Crystal & Space group & Method & Result & experiment \\
\hline
Ca$_2$MnNbO$_6$ & P2$_1$/m, #11 & r2SCAN+U & ∂E$_g$/∂p -17.7 meV/GPa; calculated derivative of the band gap with respect to ln V 2.74 eV; calculated logarithmic volume derivative of the minimum direct bandgap 2.64 eV; log-log slope of magnetic moment versus volume 0.27; bulk modulus 154 GPa & - \\
MgTa$_2$O$_6$ & Pmn2$_1$, #31 & DFT-r2SCAN & ∂E$_g$/∂p 27.1 meV/GPa; calculated derivative of the band gap with respect to ln V -3.87 eV; calculated logarithmic volume derivative of the minimum direct bandgap -4.49 eV; bulk modulus 143 GPa & MgTa2O6 (P42/mnm): bulk modulus 205.8 GPa (powder, high-pressure synchrotron X-ray diffraction) \\
Cu$_2$Mn(AsO$_4$)$_2$ & P$\bar{1}$, #2 & r2SCAN+U & ∂E$_g$/∂p -29.1 meV/GPa; calculated derivative of the band gap with respect to ln V 2.75 eV; calculated logarithmic volume derivative of the minimum direct bandgap 2.47 eV; log-log slope of magnetic moment versus volume 0.11; bulk modulus 94.5 GPa & - \\
BaMgO$_2$ & P4/nmm, #129 & DFT-r2SCAN & ∂E$_g$/∂p 12.5 meV/GPa; calculated derivative of the band gap with respect to ln V -1.24 eV; calculated logarithmic volume derivative of the minimum direct bandgap -1.04 eV; bulk modulus 99.0 GPa & - \\
SrGa$_2$S$_4$ & Cccm, #66 & DFT-r2SCAN & ∂E$_g$/∂p -10.8 meV/GPa; calculated derivative of the band gap with respect to ln V 0.41 eV; calculated logarithmic volume derivative of the minimum direct bandgap 0.06 eV; bulk modulus 37.7 GPa & - \\
C$_{15}$H$_{12}$N$_4$OS & P$\bar{1}$, #2 & r2SCAN+rVV10 & ∂E$_g$/∂p -107 meV/GPa; calculated derivative of the band gap with respect to ln V 1.46 eV; calculated logarithmic volume derivative of the minimum direct bandgap 1.38 eV; bulk modulus 13.7 GPa & - \\
Ca$_3$LaAs$_3$ & P2$_1$3, #198 & r2SCAN+rVV10 & ∂E$_g$/∂p -29.6 meV/GPa; calculated derivative of the band gap with respect to ln V 1.57 eV; calculated logarithmic volume derivative of the minimum direct bandgap 1.57 eV; bulk modulus 53.0 GPa & - \\
C$_{18}$H$_{24}$Au$_2$Cl$_2$N$_8$P$_2$ & P$\bar{1}$, #2 & r2SCAN+rVV10 & ∂E$_g$/∂p -167 meV/GPa; calculated derivative of the band gap with respect to ln V 2.01 eV; calculated logarithmic volume derivative of the minimum direct bandgap 1.95 eV; bulk modulus 12.0 GPa & - \\
C$_7$H$_{12}$O$_2$ & P2$_1$, #4 & r2SCAN+rVV10 & ∂E$_g$/∂p -84.1 meV/GPa; calculated derivative of the band gap with respect to ln V 0.96 eV; calculated logarithmic volume derivative of the minimum direct bandgap 1.00 eV; bulk modulus 11.4 GPa & - \\
Ca$_2$ZnSbAs & P2$_1$/m, #11 & r2SCAN+rVV10 & ∂E$_g$/∂p -43.6 meV/GPa; calculated derivative of the band gap with respect to ln V 1.47 eV; calculated logarithmic volume derivative of the minimum direct bandgap 2.58 eV; bulk modulus 33.7 GPa & - \\
RbCrMo$_2$O$_8$ & P$\bar{3}$m1, #164 & r2SCAN+U & ∂E$_g$/∂p -17.9 meV/GPa; calculated derivative of the band gap with respect to ln V 0.51 eV; calculated logarithmic volume derivative of the minimum direct bandgap 0.44 eV; log-log slope of magnetic moment versus volume 0.04; bulk modulus 28.4 GPa & - \\
C$_{14}$H$_{22}$O$_8$P$_2$S$_2$ & P$\bar{1}$, #2 & r2SCAN+rVV10 & ∂E$_g$/∂p -90.1 meV/GPa; calculated derivative of the band gap with respect to ln V 1.17 eV; calculated logarithmic volume derivative of the minimum direct bandgap 0.64 eV; bulk modulus 13.0 GPa & - \\
InO(OH) & Pmn2$_1$, #31 & DFT-r2SCAN & ∂E$_g$/∂p 51.9 meV/GPa; calculated derivative of the band gap with respect to ln V -6.83 eV; calculated logarithmic volume derivative of the minimum direct bandgap -6.83 eV; bulk modulus 132 GPa & - \\
SrMo(BO$_3$)$_2$ & R$\bar{3}$, #148 & r2SCAN+U & ∂E$_g$/∂p 0.2 meV/GPa; calculated derivative of the band gap with respect to ln V -0.02 eV; calculated logarithmic volume derivative of the minimum direct bandgap -0.53 eV; log-log slope of magnetic moment versus volume 0.08; bulk modulus 113 GPa & - \\
Tl3Y2SbS6 & C2/m & r2SCAN+rVV10 & ∂E$_g$/∂p -44.0 meV/GPa; calculated derivative of the band gap with respect to ln V 2.28 eV; calculated logarithmic volume derivative of the minimum direct bandgap 1.25 eV; bulk modulus 51.9 GPa & - \\
ZnCoF$_6$ & R$\bar{3}$, #148 & r2SCAN+U & ∂E$_g$/∂p -36.1 meV/GPa; calculated derivative of the band gap with respect to ln V 1.44 eV; calculated logarithmic volume derivative of the minimum direct bandgap 1.23 eV; log-log slope of magnetic moment versus volume 0.26; bulk modulus 40.0 GPa & - \\
MgZrO3 & R3c & DFT-r2SCAN & ∂E$_g$/∂p 8.5 meV/GPa; calculated derivative of the band gap with respect to ln V -1.35 eV; calculated logarithmic volume derivative of the minimum direct bandgap -1.31 eV; bulk modulus 160 GPa & - \\
MgSe & P4$_2$/mnm, #136 & r2SCAN+rVV10 & ∂E$_g$/∂p 75.5 meV/GPa; calculated derivative of the band gap with respect to ln V -3.34 eV; calculated logarithmic volume derivative of the minimum direct bandgap -3.34 eV; bulk modulus 44.3 GPa & MgSe (Fm-3m): bulk modulus 62.8 GPa (powder, energy-dispersive X-ray diffraction under pressure) \\
La$_3$MoO$_7$ & Pmn2$_1$, #31 & r2SCAN+U & ∂E$_g$/∂p 3.2 meV/GPa; calculated derivative of the band gap with respect to ln V -0.32 eV; calculated logarithmic volume derivative of the minimum direct bandgap -0.32 eV; log-log slope of magnetic moment versus volume 0.17; bulk modulus 99.5 GPa & - \\
K$_2$PdBr$_4$ & P4/mmm, #123 & r2SCAN+rVV10 & ∂E$_g$/∂p -96.4 meV/GPa; calculated derivative of the band gap with respect to ln V 1.44 eV; calculated logarithmic volume derivative of the minimum direct bandgap 1.34 eV; bulk modulus 14.9 GPa & - \\
Na$_6$IrO$_6$ & R$\bar{3}$, #148 & DFT-r2SCAN & ∂E$_g$/∂p -7.3 meV/GPa; calculated derivative of the band gap with respect to ln V 0.33 eV; calculated logarithmic volume derivative of the minimum direct bandgap 0.27 eV; log-log slope of magnetic moment versus volume 0.05; bulk modulus 44.6 GPa & - \\
Na$_4$SnS$_4$ & P$\bar{4}$2$_1$c, #114 & DFT-r2SCAN & ∂E$_g$/∂p 39.7 meV/GPa; calculated derivative of the band gap with respect to ln V -1.00 eV; calculated logarithmic volume derivative of the minimum direct bandgap -1.00 eV; bulk modulus 25.2 GPa & - \\
Cs2GeTe4 & Pnma & r2SCAN+rVV10 & ∂E$_g$/∂p -81.7 meV/GPa; calculated derivative of the band gap with respect to ln V 1.35 eV; calculated logarithmic volume derivative of the minimum direct bandgap 1.17 eV; bulk modulus 16.6 GPa & - \\
rock salt TlCl & - & r2SCAN+rVV10 & ∂E$_g$/∂p -159 meV/GPa; calculated derivative of the band gap with respect to ln V 3.94 eV; calculated logarithmic volume derivative of the minimum direct bandgap 3.94 eV; bulk modulus 24.8 GPa & TlCl (cubic, Pm-3m): bulk modulus 23.6 GPa (single crystal, 293 K, from single-crystal elastic constants) \\
PbP$_7$ & P2$_1$/c, #14 & DFT-r2SCAN & ∂E$_g$/∂p -58.2 meV/GPa; calculated derivative of the band gap with respect to ln V 1.78 eV; calculated logarithmic volume derivative of the minimum direct bandgap 2.27 eV; bulk modulus 30.5 GPa & - \\
BeSiAsP & I2$_1$2$_1$2$_1$, #24 & DFT-r2SCAN & ∂E$_g$/∂p -30.0 meV/GPa; calculated derivative of the band gap with respect to ln V 2.74 eV; calculated logarithmic volume derivative of the minimum direct bandgap 2.53 eV; bulk modulus 91.4 GPa & - \\
SrGd$_2$O$_4$ & Pnma, #62 & DFT-r2SCAN & ∂E$_g$/∂p -16.2 meV/GPa; calculated derivative of the band gap with respect to ln V 1.64 eV; calculated logarithmic volume derivative of the minimum direct bandgap 1.64 eV; log-log slope of magnetic moment versus volume 0.01; bulk modulus 101 GPa & - \\
TiV(PO4)2 & P1 & r2SCAN+U & ∂E$_g$/∂p -1.3 meV/GPa; calculated derivative of the band gap with respect to ln V 0.18 eV; calculated logarithmic volume derivative of the minimum direct bandgap 0.21 eV; log-log slope of magnetic moment versus volume 0.20; bulk modulus 140 GPa & - \\
Zn$_4$TeSe$_3$ & R3m, #160 & r2SCAN+rVV10 & ∂E$_g$/∂p 44.1 meV/GPa; calculated derivative of the band gap with respect to ln V -2.77 eV; calculated logarithmic volume derivative of the minimum direct bandgap -2.77 eV; bulk modulus 62.9 GPa & - \\
half-Heusler TiRhBi & - & DFT-r2SCAN & ∂E$_g$/∂p 5.6 meV/GPa; calculated derivative of the band gap with respect to ln V -0.77 eV; bulk modulus 138 GPa & - \\
CaCO3 & P-1 & DFT-r2SCAN & ∂E$_g$/∂p -3.8 meV/GPa; calculated derivative of the band gap with respect to ln V 0.21 eV; calculated logarithmic volume derivative of the minimum direct bandgap 0.07 eV; bulk modulus 55.3 GPa & CaCO3 (calcite, R-3c): bulk modulus 74 GPa \\
SrY2TiN4 & Cmcm & DFT-r2SCAN & ∂E$_g$/∂p 0.7 meV/GPa; calculated derivative of the band gap with respect to ln V -0.09 eV; calculated logarithmic volume derivative of the minimum direct bandgap 0.55 eV; bulk modulus 132 GPa & - \\